Simulation summary

amorphous 71ZrO₂·13.5Ta₂O₅·11Al₂O₃·4.5Lu₂O₃ / r2SCAN+rVV10 (remark: a learned potential made the glass) / vibrational entropy S_vib at 300 K: 2.23 k_B per atom / zero-point vibrational energy: 72.0 meV atom⁻¹
Ca-Ni-Ga compound Ca₂Ni₃Ga₄ (Fmmm) / r2SCAN meta-GGA / energy above hull (E_hull): 125 meV atom⁻¹ / crystal binding energy relative to isolated atoms: 3.67 eV per atom / total density of states (TDOS) at EF: 0.50 per eV per atom / γ_bare: 10.53 mJ/(mol K²) / ρ: 5.86 g/cm³
copper chromium titanium selenide (CuCr₄TiSe₈) (F-43m) / r2SCAN meta-GGA / energy above hull (E_hull): 33 meV atom⁻¹ / crystal binding energy relative to isolated atoms: 3.89 eV per atom / total density of states (TDOS) at EF: 0.40 per eV per atom / γ_bare: 13.2 mJ/(mol K²) / ρ: 5.38 g/cm³
strontium magnesium oxide (SrMg₂O₃) (Immm) / r2SCAN meta-GGA / min. optical phonon freq. at Γ (imag. as negative): 115.5 1/cm / mean coefficient of linear thermal expansion at T = 300 K: 11.11 10⁻⁶/K / Gruneisen gamma at 300 K: 1.564 / heat capacity at constant pressure (300 K): 118.50 J/(mol K) / standard entropy at 298.15 K: 110.40 J/(mol K)
Zr2MnGe2 (C2/m) / r2SCAN meta-GGA / energy above hull (E_hull): 67 meV atom⁻¹ / crystal binding energy relative to isolated atoms: 5.18 eV per atom / total density of states (TDOS) at EF: 0.48 per eV per atom / γ_bare: 5.65 mJ/(mol K²) / ρ: 7.14 g/cm³
neodymium ferrite (NdFeO3) (Pnma) / r2SCAN+U / entropy of lattice vibrations at 50 K: 6.5 J/(mol K) / entropy of lattice vibrations at 100 K: 25.0 J/(mol K) / entropy of lattice vibrations at 200 K: 67.0 J/(mol K) / entropy of lattice vibrations at 298 K: 103.5 J/(mol K) / entropy of lattice vibrations at 600 K: 181.0 J/(mol K) / entropy of lattice vibrations at 1000 K: 242.5 J/(mol K) [experiment: standard entropy = 123.9 J/(mol K) (298.15 K)]
Fe₆₆B₁₂P₂₂ amorphous alloy / r2SCAN meta-GGA (remark: a learned potential made the glass) / vibrational entropy S_vib at 300 K: 3.04 k_B per atom / zero-point vibrational energy: 48.5 meV atom⁻¹
ordered In₁.₅Ga₄.₅Sn (Immm) / r2SCAN meta-GGA / energy above hull (E_hull): 114 meV atom⁻¹ / crystal binding energy relative to isolated atoms: 2.69 eV per atom / total density of states (TDOS) at EF: 0.37 per eV per atom / γ_bare: 6.02 mJ/(mol K²) / ρ: 6.60 g/cm³ / E_form (SOC): 0.116 eV per atom
(O₂)Bi₂F₇ (C2/m) / r2SCAN+rVV10 / energy above hull (E_hull): 144 meV atom⁻¹ / crystal binding energy relative to isolated atoms: 3.41 eV per atom / total density of states (TDOS) at EF: 0.47 per eV per atom / γ_bare: 12.1 mJ/(mol K²) / ρ: 4.12 g/cm³ / E_form (SOC): -1.759 eV per atom
ordered CuInSe₀.₅S₁.₅ (C2) / r2SCAN meta-GGA / constant-volume heat capacity at 50 K: 33.2 J/(mol K) / constant-volume heat capacity at 100 K: 60.8 J/(mol K) / constant-volume heat capacity at 200 K: 85.2 J/(mol K) / constant-volume heat capacity at 298 K: 92.4 J/(mol K) / constant-volume heat capacity at 600 K: 98.0 J/(mol K) / constant-volume heat capacity at 1000 K: 99.2 J/(mol K)
Ag₂HgSnTe₂S₂ (C2) / r2SCAN+rVV10 / entropy of lattice vibrations at 50 K: 92.0 J/(mol K) / entropy of lattice vibrations at 100 K: 176.8 J/(mol K) / entropy of lattice vibrations at 200 K: 292.8 J/(mol K) / entropy of lattice vibrations at 298 K: 367.2 J/(mol K) / entropy of lattice vibrations at 600 K: 503.2 J/(mol K) / entropy of lattice vibrations at 1000 K: 604.0 J/(mol K)
Co-Pt-Cu compound Co₃PtCu (R3m), at p = 2.5 GPa / PBEsol+DMFT / Sommerfeld coefficient γ: 96.20 mJ/(mol K²)
ordered Hf₀.₅Zr₂.₅N₂ (C2/m) / r2SCAN meta-GGA / energy above hull (E_hull): 52 meV atom⁻¹ / crystal binding energy relative to isolated atoms: 6.96 eV per atom / total density of states (TDOS) at EF: 0.48 per eV per atom / γ_bare: 5.70 mJ/(mol K²) / ρ: 7.93 g/cm³ / E_form (SOC): -1.563 eV per atom
Fe-Ru-Rh compound FeRuRh₃ (P2₁/m) / r2SCAN meta-GGA / energy above hull (E_hull): 77 meV atom⁻¹ / crystal binding energy relative to isolated atoms: 5.48 eV per atom / total density of states (TDOS) at EF: 0.92 per eV per atom / γ_bare: 10.80 mJ/(mol K²) / ρ: 11.49 g/cm³
neodymium platinum silicide (Nd₂Pt₈Si) (Amm2) / r2SCAN, harmonic, at constant volume / harmonic heat capacity CV at 298 K (r2SCAN): 262 J/(mol K)
Ca2MgTe3 (P-3m1) / r2SCAN meta-GGA / min. optical phonon freq. at Γ (imag. as negative): 64.84 1/cm / mean coefficient of linear thermal expansion at T = 300 K: 16.88 10⁻⁶/K / CTE perpendicular to c at 300 K: 17.72 10⁻⁶/K / linear thermal expansion coefficient parallel to the c axis at 300 K: 15.20 10⁻⁶/K / Gruneisen gamma at 300 K: 1.659 / heat capacity at constant pressure (300 K): 148.26 J/(mol K)
C₁₀H₈MnO₆ (C2/c) / r2SCAN+rVV10 / entropy of lattice vibrations at 50 K: 35 J/(mol K) / entropy of lattice vibrations at 100 K: 92 J/(mol K) / entropy of lattice vibrations at 200 K: 200 J/(mol K) / entropy of lattice vibrations at 298 K: 290 J/(mol K) / entropy of lattice vibrations at 600 K: 522 J/(mol K) / entropy of lattice vibrations at 1000 K: 758 J/(mol K)
Mg-Pt-Al compound MgPtAl (P-62m) / r2SCAN meta-GGA / energy above hull (E_hull): 29 meV atom⁻¹ / crystal binding energy relative to isolated atoms: 4.55 eV per atom / total density of states (TDOS) at EF: 0.33 per eV per atom / γ_bare: 2.34 mJ/(mol K²) / ρ: 8.14 g/cm³ / E_form (SOC): -0.870 eV per atom
orthorhombic I titanium(IV) oxide (TiO2) / r2SCAN+U, harmonic / first phononic bandgap edge ratio f_upper/f_lower from r2SCAN+U (1 when there is no gap): 1 / vibrational zero-point energy at the r2SCAN+U level: 76.6 meV atom⁻¹ / r2SCAN+U vibrational entropy S_vib at 298 K: 42.9 J/(mol K) / r2SCAN+U lattice heat capacity per unit volume at 298 K in the harmonic approximation: 3.20 MJ/(m³·K) [experiment: standard entropy = 52.62 J/(mol K) (298.15 K, PPMS calorimetry)]
Yb-Au-In compound YbAuIn (P-62m) / r2SCAN meta-GGA / energy above hull (E_hull): 0.0 meV atom⁻¹ / crystal binding energy relative to isolated atoms: 3.42 eV per atom / total density of states (TDOS) at EF: 0.95 per eV per atom / γ_bare: 6.72 mJ/(mol K²) / ρ: 11.66 g/cm³ / E_form (SOC): -0.834 eV per atom
Sr3ScIn12 (P4/mmm) / r2SCAN meta-GGA / energy above hull (E_hull): 80 meV atom⁻¹ / crystal binding energy relative to isolated atoms: 2.77 eV per atom / total density of states (TDOS) at EF: 0.43 per eV per atom / γ_bare: 16.3 mJ/(mol K²) / ρ: 6.56 g/cm³
VCoGe (P63/mmc) / PBEsol+DMFT / Sommerfeld coefficient γ: 11.697 mJ/(mol K²)
titanium monoaluminide (TiAl) (Pm-3m), keeping the FeAl lattice / PBEsol+DMFT / Sommerfeld coefficient γ: 4.206 mJ/(mol K²)
Sr2AgZn3 (Fmmm) / r2SCAN meta-GGA / energy above hull (E_hull): 10 meV atom⁻¹ / crystal binding energy relative to isolated atoms: 2.07 eV per atom / total density of states (TDOS) at EF: 0.64 per eV per atom / γ_bare: 9.00 mJ/(mol K²) / ρ: 5.19 g/cm³